Calculated properties

[r2SCAN+rVV10] monoclinic As2SeS2 (P2_1/c): enthalpy of formation = -0.16 eV atom⁻¹
[DFT-r2SCAN] B2 PdZn (Pm-3m): volume = 13.9 Å3/atom [experiment: PdZn (P4/mmm): volume 14.06 Å³/atom (diffraction)]
[r2SCAN with the coupling to phonons] tetragonal TiAl2Si (I4/mmm): Sommerfeld constant γ from r2SCAN = 6.82 mJ/(mol K²)
[r2SCAN+rVV10] ScCuSn (P63mc): asymmetry parameter of the electric field gradient at the scandium site = 0.00, absolute value of CQ for ⁴⁵Sc = 4.86 MHz
[PBEsol, quasi-harmonic to first order] hexagonal LiAuGa (P6_3/mmc): orientationally averaged linear TEC α at room temperature (GGA-PBEsol) = 20.8 ×10⁻⁶ K⁻¹, PBEsol Grüneisen parameter γ at room temperature = 1.92, PBEsol thermal pressure coefficient at room temperature = 4.72 MPa/K
[DFT-HSE06] MnF2 (Pbcn): calculated bandgap = 4.86 eV [experiment: MnF2 (phase not stated): band gap 9.9 eV (polymorph uncertain)]
[r2SCAN+U+rVV10] ZnMnCl4 (Fdd2): calculated minimum direct band gap = 3.39 eV
[DFT-PBEsol] MgZnO2 (P-4m2): calculated bandgap = 1.91 eV [experiment: MgZnO2 (alloy, P63mc): band gap 4.5 eV (film)]
[DFT-r2SCAN] monoclinic CuMnO(PO4) (C2/c): calculated bandgap = 0.24 eV
[HSE06+D3] monoclinic CrF2 (P2_1/c): enthalpy of formation = -2.82 eV atom⁻¹ [experiment: formation enthalpy -780.7 kJ/mol, or -2.697 eV/atom (298.15 K, critical assessment of measured equilibria)]
[DFT-r2SCAN] cubic Sc2TcSi (Fm-3m): enthalpy of formation = -0.50 eV atom⁻¹
[DFT-r2SCAN] tetragonal W2RuCu (I4/mmm): density of states within about 0.2 eV of the Fermi energy = 0.751 states/eV per atom, mean carrier speed at the Fermi energy = 3.585 10⁵ m/s, arithmetic mean of the Voigt and Reuss shear moduli = 95.66 GPa, Young's modulus E in the Hill approximation = 258.1 GPa, elastic modulus C11 = 342.1 GPa, elastic modulus C12 = 299.2 GPa
[DFT (LDA)] hexagonal EuPt4B (P6/mmm): attenuation length at a wavelength of 30.4 nm from time-dependent DFT = 11.8 nm, attenuation length at a wavelength of 58.4 nm from time-dependent DFT = 6.2 nm, reflectance at a wavelength of 30.4 nm from time-dependent density functional theory = 2.31 %, reflectance at a wavelength of 58.4 nm from time-dependent density functional theory = 13.2 %
[DFT-PBE] rocksalt YS (Fm-3m): volume = 21.1 Å3/atom [experiment: volume 20.65 Å³/atom (diffraction)]
[DFT-r2SCAN] monoclinic MnSc2CrO7 (C2/m): enthalpy of formation = -2.87 eV atom⁻¹
[DFT-r2SCAN] rhombohedral In2Ge3Te3O18 (R32): density = 6.01 g cm⁻³, energy relative to competing phases = 39 meV atom⁻¹, cohesive energy per atom = 4.28 eV atom⁻¹
[r2SCAN, of the electrons alone, at long wavelengths] V4MoO13 (P1): refraction index = 2.267, optical birefringence = 0.484
[DFT-PBEsol] tetragonal CdHg2S3 (I-4m2): density = 6.675 g cm⁻³, mean NN distance = 2.538 angstrom, unit-cell edge length a = 4.156 angstrom, unit-cell edge length c = 17.57 angstrom, mean distance between the mercury site and the 4 closest atoms = 2.549 angstrom
[Boltzmann equation in r2SCAN] rhombohedral Ca6PbSBr6Cl6 (R-3), temperature: 300: directionally averaged lattice thermal conductivity κL at room temperature from the r2SCAN phonon BTE = 0.83 W m-1 K-1
[r2SCAN+rVV10] monoclinic Sn3I8Cl12 (C2): net spin moment = 0.00 Bohr magnetons per atom
[r2SCAN+D4] orthorhombic LuOAt (Pmmn): density = 8.27 g cm⁻³, energy relative to competing phases = 60 meV atom⁻¹
[DFT-PBE] rocksalt PuS: maximum magnetic moment on an individual atom = 4.98 μ_B, Js = 1.49 T, absolute spin polarisation at the Fermi level = 84 %, energy gain of the FM state over the most stable alternative spin configuration = 16.9 meV per magnetic atom
[DFT-r2SCAN] C15 LaRh2, cell parameters taken from LaPt2: B0 = 106 GPa
[LDA (VWN)] hexagonal CuAlO2 (P6_3/mmc), cell parameters taken from CuGaO2: calculated minimum direct energy gap = 2.318 eV
[r2SCAN+rVV10] tetragonal LiTlSe (P4/nmm): volume = 23.6 Å3/atom
[PBE+D3(BJ)] Bi2Sb2SeSTe4 (Cm), sheet, 1 layer: cleavage energy Ecl = 0.45 J m⁻²
[DFT-r2SCAN] HgCd2 (I4/mmm), wavelength: 886, thickness: 10: minimum plasma frequency over polarization directions = 7.95 eV, intermediate-to-maximum principal plasma frequency ratio = 1, optical reflectivity at a wavelength of 886 nm = 77 %, quasi-static Q_LSPR (−ε1/ε2) at 886 nm = 0.62, color coordinate L* = 91, colour coordinate a* = 0.00
[r2SCAN+rVV10] half-Heusler YPdSb: enthalpy of formation = -1.24 eV atom⁻¹
[DFT-r2SCAN] hexagonal Hf2In2N (P6_3/mmc), nonmagnetic calculation: calculated bandgap = 0.00 eV
[DFT-PBEsol] zincblende GaN: density = 6.106 g cm⁻³, mean NN distance = 1.948 angstrom, unit-cell edge length a = 4.499 angstrom, mean distance between the gallium site and the 4 closest atoms = 1.948 angstrom [experiment: density 6.095 g/cm³ (zincblende), a = 4.52 Å (cubic, 300 K)]
[DFT-r2SCAN] orthorhombic KFe2AsSe (Amm2): enthalpy of formation = -0.57 eV atom⁻¹
[Stillinger-Weber (force field)] trigonal ordered CdS0.5Te0.5 (P3m1): volume = 29.1 Å3/atom